DFT results

[PBEsol] LiIS3 (P63): volume = 33.3 Å³ per atom
[r2SCAN+U] Cs2Fe(SO4)F2 (No. 2): calculated band gap = 3.41 eV
[r²SCAN] gadolinium bismuth gold oxide (Gd2BiAuO6) (No. 2): formation energy = -2.25 eV per atom
[r²SCAN] Pr2Co2Si2I (No. 11): density = 6.28 g/cm³, energy above competing phases = 9 meV/atom, states at Fermi level = 0.24 per eV per atom
[HSE06] tetragonal KN3 (I4/mcm): volume = 17.0 Å³ per atom; vs experiment: volume 16.62 Å³/atom (diffraction)
[r2SCAN+rVV10] AgHgSbSe2S (No. 36): density = 6.72 g/cm³, cohesive energy = 2.69 eV/atom
[HSE06@PBE] ordered W0.5Mo0.5Se2 (No. 187), +2% equibiaxial strain in (0001) (remark: doubtful: the k-points may have missed a band edge, or a crossing of bands): calculated smallest direct gap = 1.717 eV; vs experiment: unstrained W0.5Mo0.5Se2 (alloy, P63/mmc): smallest direct gap 1.6 eV (80 K, reflectance)
[r2SCAN, for the best-conducting or the mean polarisation] SrMgPt intermetallic (No. 62): energy of the lowest plasmon for the best-conducting or the mean polarisation = 6.89 eV
[r²SCAN] cesium niobium molybdenum nitride (CsNbMoN4) (No. 159): share of the lattice thermal conductivity that is tunnelling between modes in r2SCAN at 300 K = 22 %, mean width of the phonons, as a share of their frequency, in r2SCAN at 300 K = 5.2 %, lattice thermal conductivity in its best direction at 300 K by the Boltzmann equation in r2SCAN = 2.79 W/(m K), free path beyond which half of the heat is carried at 300 K by the Boltzmann equation in r2SCAN = 2.6 nm, mean lattice thermal conductivity with one isotope of each element at 300 K by the Boltzmann equation in r2SCAN = 2.00 W/(m K), share of the heat-carrying phonons' scattering that is by four-phonon collisions at 300 K by the Boltzmann equation in r2SCAN = 30 %
[r2SCAN+rVV10] ScSCl (No. 59): density = 2.71 g/cm³, cohesive energy = 5.22 eV/atom
[PBEsol] K2BrF (No. 123): volume = 28.9 Å³ per atom
[r²SCAN] CSi11 (No. 5): volume = 18.1 Å³ per atom
[PBEsol] rubidium platinum carbide (Rb2PtC2) (No. 164), +3% biaxial strain parallel to (0001), zero out-of-plane strain: energy relative to the unstrained cell = 7.171 meV/atom, mean in-plane stress, positive in tension = 1.439 GPa
[MACE-MPA-0 (machine-learned potential)] Fe5Rh4Ni intermetallic (No. 83): volume = 13.3 Å³ per atom
[isotropic Eliashberg theory in PBEsol] C15 CaAl2 (No. 227): superconducting temperature by isotropic Eliashberg theory = 0.0 K
[r2SCAN, an upper bound] DyBiOS2 (No. 129): depth of the polar well = 0.0 meV per atom, barrier to reversing the polarisation = 0.0 meV per atom
[r²SCAN] sodium magnesium hydride (Na2MgH4) (No. 55): density = 1.47 g/cm³, energy above competing phases = 8 meV/atom, cohesive energy = 2.17 eV/atom
[r2SCAN+rVV10] thallium nickel fluoride (Tl2NiF4) (No. 139): density = 8.07 g/cm³, energy above competing phases = -9 meV/atom, cohesive energy = 3.98 eV/atom
[PBEsol+DMFT at 1200 K] CoTeO3 (No. 62), double counting: following, kelvin: 1200: magnetic ions' share of the states at the poorer edge of the gap by DMFT, taken as 0 if there is no gap or a wide band sets it = 44 %
[PBEsol] (11-20)-oriented GaAl2AsSb2 surface (No. 156), film 4.3 angstroms in thickness (remark: doubtful: it includes the strain energy of another functional's geometry): surface energy = 0.55 J/m²
[HSE06] magnesium telluride (MgTe), thin (11-20)-oriented layer, approx. thickness 9 Å, S instead of the outermost Te: calculated band gap = 3.58 eV
[PBEsol] TaMoCS (P3m1): volume = 12.6 Å³ per atom
[PBE] B1 MgO: longitudinal speed of sound in a polycrystal = 9.394 km/s, transverse speed of sound in a polycrystal = 5.821 km/s, elastic Debye temperature = 898.4 K; vs experiment: longitudinal speed of sound 9.707 km/s (rock salt, 300 K, Hill average from single-crystal constants, ultrasonic pulse), transverse speed of sound 5.9974 km/s, Debye temperature 940 K (from elastic constants, low-temperature limit)
[Boltzmann transport at a constant relaxation time (r2SCAN's bands fitted to HSE06's, with spin-orbit coupling)] rubidium copper hydride (RbCuH2) (No. 15), temperature: 600, bands: hse06, doping: 21: Seebeck coefficient with 10²¹ holes per cm³ at 600 K from the bands alone = 155 μV/K, conductivity mass with 10²¹ holes per cm³ at 600 K = 1.59 mₑ, complexity factor with 10²¹ holes per cm³ at 600 K = 2.8, peak power factor with holes at 600 K for 10 fs = 42.5 μW/(cm K²), peak power factor with holes at 600 K for 10 fs along the best axis = 119.8 μW/(cm K²), ratio of the best axis's peak power factor with holes at 600 K to the worst axis's at that doping = 28.9